First-principles data

[r2SCAN+rVV10] CoPt2Te4 (space group P3m1): volume per atom = 23.1 Å3/atom
[r²SCAN] Ti4Cr2In5 (space group P2/m): volume per atom = 19.0 Å3/atom
[r²SCAN] LuMo(PO4)3 (space group P2_1/c): volume per atom = 14.1 Å3/atom
[PET-MAD-S 1.6 (machine-learned potential)] Pd3Ga (space group P63/mmc): volume per atom = 14.7 Å3/atom
[r2SCAN+rVV10] Li2Sn2S3 (space group C2/m): volume per atom = 24.4 Å3/atom
[r²SCAN] RbTiVS4 (space group Cm): volume per atom = 23.8 Å3/atom
[r²SCAN] LiSmGe2 (space group Pnma): volume per atom = 20.1 Å3/atom [experimental value: volume = 19.92 Å³/atom (200 K, diffraction)]
[r2SCAN+U] Pr2NiMnO6 (space group P21/c): volume per atom = 11.6 Å3/atom
[MACE-MPA-0 (machine-learned potential)] LaYV2O8 (space group I-4m2), at a pressure of 9 GPa: volume per atom = 13.8 Å3/atom
[BLYP] CaPt3Si2 (space group P6/mmm): volume per atom = 18.5 Å3/atom
[PBEsol+D3(BJ)] AlTe (space group R3m), at a pressure of 2 GPa: volume per atom = 27.3 Å3/atom
[PBE0] TiSnO4 (space group Cmmm): volume per atom = 11.2 Å3/atom
[r²SCAN] W3O5 (space group C2/m): volume per atom = 13.1 Å3/atom
[rSCAN] TlAlPo2 (space group I4/mcm), +3% biaxial strain parallel to (001): volume per atom = 35.7 Å3/atom
[PET-MAD-S 1.6 (machine-learned potential)] ordered Cd0.25Hg0.75Te (space group R3m), at a pressure of 0.5 GPa: volume per atom = 35.0 Å3/atom
[EAM (force field)] Co12Cu3Pd (space group P-6m2): volume per atom = 11.5 Å3/atom
[r²SCAN] ErWB4 (space group P6/mmm): volume per atom = 9.8 Å3/atom
[PET-MAD-S 1.6 (machine-learned potential)] TiNb3CN3 (space group P3m1), ε_[11-20] = -1.2%, uniaxial: volume per atom = 10.7 Å3/atom
[r2SCAN+rVV10] Sr2RhSb2 (space group C2/m): volume per atom = 28.4 Å3/atom
[r2SCAN+rVV10] In2Se5 (space group P2_12_12_1): volume per atom = 28.5 Å3/atom
[r2SCAN+rVV10] C10H10BiBr5N2 (space group P-1): volume per atom = 14.8 Å3/atom
[r²SCAN] Hf0.75Sn0.25O2 (space group P2_1/c), disordered solid solution: volume per atom = 11.6 Å3/atom
[r²SCAN] Ba2Nb5O9 (space group P4/mmm), +2% biaxial strain in the (001) plane: volume per atom = 13.7 Å3/atom [experimental value: unstrained Ba2Nb5O9 (P4/mmm): volume = 13.29 Å³/atom (diffraction)]
[r²SCAN] YIr3Sn2 (space group R3m): volume per atom = 19.7 Å3/atom
[r2SCAN+rVV10] ordered Ta0.5Nb0.5Te2 (space group P1): volume per atom = 26.6 Å3/atom
[r²SCAN] Fe14CoNi (space group Cmmm): volume per atom = 11.6 Å3/atom
[PET-OMat-S (machine-learned potential)] hexagonal-diamond Ge (space group P6_3/mmc): volume per atom = 24.0 Å3/atom [experimental value: Ge (Fd-3m): volume = 22.64 Å³/atom (298 K, diffraction)]
[r2SCAN+U] V2MoO6 (space group P4_2/mnm): volume per atom = 10.4 Å3/atom
[r2SCAN+SOC] Sc3Zn2In (space group P4/mmm): volume per atom = 19.7 Å3/atom
[r2SCAN+rVV10] K6InO3 (space group C2/m): volume per atom = 36.1 Å3/atom
[MS1] ordered In1.5Al0.5NP (space group Amm2): volume per atom = 18.9 Å3/atom
[r2SCAN+rVV10] C30H24F6N8O8S2Zn (space group P-1): volume per atom = 10.2 Å3/atom